Simulation summary

(001)-oriented Hf$_7$TiO$_{16}$ surface (P-1, triclinic), top layer 2 O, then HfTi, from the bulk band edges by HSE06 hybrid DFT → surface ionization energy 7.68 eV
Y$_3$Rh$_4$Sn (R-3m, rhombohedral) by r2SCAN meta-GGA → mean interband ε2 from 800 to 2500 nm 38
A15 V3Au (Pm-3n), +2.4% biaxial strain in the (001) plane by DFT-LDA → volume 14.1 Å³ per atom; vs measured: unstrained V3Au (Pm-3m): volume = 15.57 Å³/atom (diffraction)
VMnAl2 (F-43m) by r2SCAN meta-GGA → interband ε2 (3 eV) 15, interband ε2 (5 eV) 13
ZnSnAs$_{0.5}$P$_{1.5}$ (I-42d, tetragonal), chemically disordered alloy by r2SCAN+rVV10 → mixing energy 3.1 meV/atom, interaction parameter 0.033 eV per shared site, density 4.84 g/cm³, volume above Vegard's law 0.0 %
TaRuIrRh (Pmmm, orthorhombic) by PET-OMat-S (machine-learned potential) → bulk modulus 275 GPa
LuSeBr (Pmmn, orthorhombic) by r2SCAN+SOC → valence spin splitting 0.00 meV, valence spin splitting coefficient α 0.00 eV Å, conduction spin splitting 0.00 meV, conduction spin splitting coefficient α 0.00 eV Å
MoPt$_{12}$In$_3$ (P4/mmm, tetragonal) by r2SCAN meta-GGA → site moments (Mo) 0.66 μB